[r2SCAN + spin-orbit coupling] CaZnTi2O6 (space group C2/c, no. 15), holes in the valence band: Seebeck coefficient at 600 K and a carrier concentration of 1e+18 cm⁻³ = 758 μV K⁻¹, Seebeck coefficient at 600 K and a carrier concentration of 1e+19 cm⁻³ = 560 μV K⁻¹, Seebeck coefficient at 600 K and a carrier concentration of 1e+20 cm⁻³ = 362 μV K⁻¹, Seebeck coefficient at 600 K and a carrier concentration of 1e+21 cm⁻³ = 174 μV K⁻¹
[r2SCAN+rVV10] BaRhBi (space group C2/m, no. 12): Fermi-level DOS projected onto Ba 5d orbitals (per eV per Ba atom) = 0.17, Fermi-level DOS projected onto Rh 4d orbitals (per eV per Rh atom) = 0.46, Fermi-level DOS projected onto Bi 6s orbitals (per eV per Bi atom) = 0.023, Fermi-level DOS projected onto Bi 6p orbitals (per eV per Bi atom) = 0.41
[r2SCAN] CaRh4In8 (space group I4/mmm, no. 139): wavelength of the reflectance dip = 460 nm, reflectivity at the dip wavelength = 39 %
[HSE06] amorphous Si33.33O66.67, Ce_Si center, averaged over sites (remark: this method failed its lab check; a learned potential made the glass; HSE06 spreads holes too much in silica): charge-state transition level (+1/0) referenced to the VBM = 0.74 eV, charge-state transition level (+1/0) under the CBM = 6.75 eV, charge-state transition level (0/−1) referenced to the VBM = 4.59 eV, charge-state transition level (0/−1) under the CBM = 2.91 eV
[RPBE] orthorhombic perovskite calcium ruthenium trioxide, (010) surface: E_ads(O) from RPBE = 1.29 eV
[r2SCAN+rVV10] HfTiS4 (space group C2/m, no. 12), temp. 300 K: phonon thermal conductivity in the a direction inside one 100 nm grain = 1.1 W m⁻¹ K⁻¹, intragrain lattice thermal conductivity along b for a grain size of 100 nm = 4.3 W m⁻¹ K⁻¹, c-axis lattice thermal conductivity of a single 100 nm grain = 2.4 W m⁻¹ K⁻¹
[r2SCAN] TaCrGaC (space group P6_3mc, no. 186): absorptive part of the interband relative permittivity at 3 eV = 15, absorptive part of the interband relative permittivity at 5 eV = 15
[PBEsol] SrB2PtO6 (space group R-3), Al substituting for B, 1 in 8: substitution energy E_sub = -0.28 eV
[r2SCAN] magnesium scandium selenide spinel, temp. 600 K: median mean free path of heat carriers = 52 nm, v_median of heat-carrying phonons = 2.3 km s⁻¹, thermal-conductivity-weighted median phonon lifetime = 16 ps
[r2SCAN+U] perovskite yttrium orthoferrite: pressure dependence ∂νi/∂P of the highest-frequency vibration = 5.0 cm-1/GPa, Grüneisen parameter of the highest-frequency mode = 1.49, minimum mode Grüneisen parameter γ_min (ω ≥ 50 cm-1) = 0.74, B0 = 193 GPa
[r2SCAN shifted to the HSE06 gap] Sr3P3N7 (space group P2/c, no. 13): long-wavelength index of refraction = 2.04, clamped-ion dielectric permittivity ε(∞) = 4.14, real refractive index (589 nm) = 2.08, double refraction at long wavelengths = 0.050, Δn at 589 nm = 0.056, Vd = 35
[r2SCAN] BaAg2Sn2 (space group I4/mmm): mean atomic volume = 27.0 Å^3/atom; vs experiment: volume = 26.26 Å³/atom (diffraction)